monoclinic AsSI [P21/m] by PBEsol+D3(BJ) (remark: without LO-TO splitting) -> maximum zone-center phonon frequency (no LO-TO splitting) 321 cm-1
tetragonal NdPd2Si2 [I4/mmm] by r2SCAN meta-GGA (remark: without LO-TO splitting) -> maximum zone-center phonon frequency (no LO-TO splitting) 394 cm-1
orthorhombic Ba2YInO5 [Cmc21] by r2SCAN meta-GGA (remark: without LO-TO splitting) -> maximum zone-center phonon frequency (no LO-TO splitting) 559 cm-1
Sr5Sn3 [I4/mcm] by r2SCAN meta-GGA (remark: without LO-TO splitting) -> maximum zone-center phonon frequency (no LO-TO splitting) 166 cm-1
tetragonal Cu3In [I4/mmm] by GGA-PBEsol (remark: without LO-TO splitting) -> maximum zone-center phonon frequency (no LO-TO splitting) 215 cm-1
tetragonal ordered Ba0.5Sr0.5ZnF4 [I-4] by r2SCAN meta-GGA (remark: without LO-TO splitting) -> maximum zone-center phonon frequency (no LO-TO splitting) 481 cm-1
rhombohedral Ga4AlAsBi4 [R3m] by PET-OMAD-S (machine-learned potential) (remark: without LO-TO splitting) -> maximum zone-center phonon frequency (no LO-TO splitting) 285 cm-1
tetragonal ScPt2Zn [P4/mmm] by MACE-MPA-0 (machine-learned potential) (remark: without LO-TO splitting) -> maximum zone-center phonon frequency (no LO-TO splitting) 251 cm-1
tetragonal LiFeBr4 [I-4] by HSE06 hybrid DFT (remark: without LO-TO splitting) -> maximum zone-center phonon frequency (no LO-TO splitting) 301 cm-1
tetragonal Y2AsN [P4/mmm] by HISS (remark: without LO-TO splitting) -> maximum zone-center phonon frequency (no LO-TO splitting) 295 cm-1
monoclinic InGaSTe2 [Cc], -1.5% (001) biaxial strain, out-of-plane dimension fixed by GGA-PBEsol (remark: without LO-TO splitting) -> maximum zone-center phonon frequency (no LO-TO splitting) 361 cm-1
wurtzite BeO [P63mc], +4.5% shear strain between [1-100] and [11-20] by r2SCAN meta-GGA (remark: without LO-TO splitting) -> maximum zone-center phonon frequency (no LO-TO splitting) 898 cm-1; vs measured: unstrained BeO (bromellite, P63mc): highest zone-centre phonon 1097 cm⁻¹ (Raman)
trigonal Sn2GeSTe2 [P3m1], pressurized to 4 GPa by r2SCAN meta-GGA (remark: without LO-TO splitting) -> maximum zone-center phonon frequency (no LO-TO splitting) 211 cm-1
tetragonal VRu2Zn [P4/mmm], -1.5% uniaxial deformation along [110] by DFT-LDA (remark: doubtful: the differences between the cells may be largely numerical noise or rounding; without LO-TO splitting) -> maximum zone-center phonon frequency (no LO-TO splitting) 259 cm-1
orthorhombic Bi24Ta2O41 [P222] by r2SCAN meta-GGA (remark: without LO-TO splitting) -> maximum zone-center phonon frequency (no LO-TO splitting) 830 cm-1
CH3N4NaO2 [P21/c] by r2SCAN+rVV10 (remark: without LO-TO splitting) -> maximum zone-center phonon frequency (no LO-TO splitting) 3675 cm-1
SiC [P42/mnm] by GGA-PBEsol (remark: without LO-TO splitting) -> maximum zone-center phonon frequency (no LO-TO splitting) 901 cm-1; vs measured: SiC (3-layer polytype, F-43m): highest zone-centre phonon 795 cm⁻¹ (Raman)
tetragonal TaZnGaMg [I-4m2], fixed TaZnGaAl cell by r2SCAN meta-GGA (remark: without LO-TO splitting) -> maximum zone-center phonon frequency (no LO-TO splitting) 401 cm-1
monoclinic LiUNbO6 [P21/c] by r2SCAN meta-GGA (remark: without LO-TO splitting) -> maximum zone-center phonon frequency (no LO-TO splitting) 920 cm-1
hexagonal Sc3AgZn3Si2 [P-62m] by PET-MAD-S 1.6 (machine-learned potential) (remark: without LO-TO splitting) -> maximum zone-center phonon frequency (no LO-TO splitting) 313 cm-1
monoclinic Li2Se2BiPS2 [Pm] by PET-MAD-S 1.6 (machine-learned potential) (remark: without LO-TO splitting) -> maximum zone-center phonon frequency (no LO-TO splitting) 551 cm-1
orthorhombic SrNb8O14 [Pbam] by r2SCAN meta-GGA (remark: without LO-TO splitting) -> maximum zone-center phonon frequency (no LO-TO splitting) 749 cm-1
cubic GaMo4Te4Se4 [F-43m] by r2SCAN meta-GGA (remark: without LO-TO splitting) -> maximum zone-center phonon frequency (no LO-TO splitting) 322 cm-1
InBiO2 [P63/mmc], -2.4% biaxial strain in the (11-20) plane by PET-OMat-S (machine-learned potential) (remark: without LO-TO splitting) -> maximum zone-center phonon frequency (no LO-TO splitting) 549 cm-1
trigonal BaMgBiH [P3m1] by MACE-MPA-0 (machine-learned potential) (remark: without LO-TO splitting) -> maximum zone-center phonon frequency (no LO-TO splitting) 986 cm-1
orthorhombic perovskite YInO3, pressurized to 4.5 GPa by r2SCAN meta-GGA (remark: without LO-TO splitting) -> maximum zone-center phonon frequency (no LO-TO splitting) 648 cm-1; vs measured: YInO3 (P63cm) at ambient pressure: highest zone-centre phonon 611 cm⁻¹ (powder, 295 K, Raman)
MgZnCd2Te4 [Cm], +3% biaxial strain in the (010) plane by GGA-PBEsol (remark: without LO-TO splitting) -> maximum zone-center phonon frequency (no LO-TO splitting) 246 cm-1
trigonal Sb2CuCS2 [P3m1] by SevenNet-0 (machine-learned potential) (remark: doubtful: it relaxed to a cell whose proportions differ from the given one's by over 8%; without LO-TO splitting) -> maximum zone-center phonon frequency (no LO-TO splitting) 464 cm-1
InCl2Br [C2/m], +3% shear strain between [010] and [001] by HSE06+D3 (remark: without LO-TO splitting) -> maximum zone-center phonon frequency (no LO-TO splitting) 280 cm-1
orthorhombic Mg2PN3 [Cmc21], +2% (100) biaxial strain, out-of-plane dimension fixed by r2SCAN meta-GGA (remark: without LO-TO splitting) -> maximum zone-center phonon frequency (no LO-TO splitting) 975 cm-1
cubic Na3AuO [Pm-3m] by BEEF-vdW (remark: without LO-TO splitting) -> maximum zone-center phonon frequency (no LO-TO splitting) 339 cm-1
tetragonal Ti2TaPd [P4/mmm] by MACE-MPA-0 (machine-learned potential) (remark: without LO-TO splitting) -> maximum zone-center phonon frequency (no LO-TO splitting) 246 cm-1